First-principles data

* scandium tantalum aluminum carbide (Sc<sub>2</sub>TaAlC<sub>2</sub>) (P6<sub>3</sub>/mmc), wavelength: 633, thickness: 10: DFT-PBEsol b* color value (+ yellow, − blue) 2, chroma in the L*a*b* color space 5, solar absorptivity of a planar surface 44 %, luminous transmittance in daylight (10 nm film) 34 %, width of the spectral range with hyperbolic behavior 0.40 eV, ΔR between polarizations at 633 nm 2 points
* Li-Pt-Ag compound Li<sub>2</sub>PtAg<sub>2</sub> (R-3m): DFT (r2SCAN) electron-phonon resistivity at 300 K 4.1 μΩ cm
* TlSbO2 (P4mm), -2.25% biaxial strain in the (001) plane, other dimensions held: PBE+D3(BJ) static dielectric constant κ 17.1
* Tl2CuO4 (Cmce): DFT (r2SCAN) theoretical density 9.98 g cm⁻³, E<sub>coh</sub> per atom 3.45 eV atom⁻¹, N(E<sub>F</sub>) 0.022 per eV per atom
* zirconium cobalt nickel boride (ZrCo<sub>2</sub>NiB<sub>2</sub>) (Cmmm): DFT (r2SCAN) (remark: the magnetic order is undecided) maximum magnetic moment on an individual atom 0.11 μB, net magnetization 0.06 T, unsigned degree of spin polarisation at E<sub>F</sub> 17 %, energy change from FM to the most stable non-FM ordering 1 meV per magnetic atom
* CmTlPb<sub>2</sub>Po<sub>4</sub> (I4/mmm): DFT (r2SCAN) theoretical density 9.48 g cm⁻³, energy relative to competing phases 42 meV/atom, E<sub>coh</sub> per atom 3.13 eV atom⁻¹
* barium nickel boride (BaNi<sub>12</sub>B<sub>6</sub>) (R-3m): DFT-PBE net spin moment 0.00 μ_B/atom
* Ca3 Cl3 Sb1 (Pm-3m): PET-MAD-S 1.6 (machine-learned potential) G<sub>Hill</sub> 23.50 GPa, Hill Young's modulus E<sub>H</sub> 57.20 GPa, stiffness matrix element C11 79.86 GPa, stiffness matrix element C12 10.58 GPa, stiffness matrix element C44 18.04 GPa, isotropic Poisson ratio (VRH) 0.217
* chalcopyrite zinc germanium nitride: r²SCAN, averaged at 300 K average effective mass of holes 0.86 m_e
* ordered WGe<sub>0.5</sub>Si<sub>0.5</sub> (P-6m2): PET-MAD-S 1.6 (machine-learned potential) formation enthalpy 0.08 eV atom⁻¹
* B2 N1 P1 (P-4m2), ε = +4.5% along [001], all other strain components zero: rSCAN calculated E<sub>g</sub> (direct) 0.829 eV
* yttrium orthoaluminate (YAlO<sub>3</sub>) (Imma): DFT (r2SCAN) cell volume per atom 10.1 Å^3/atom; vs lab value: YAlO3 (P63/mmc): volume 12.34 Å³/atom (diffraction)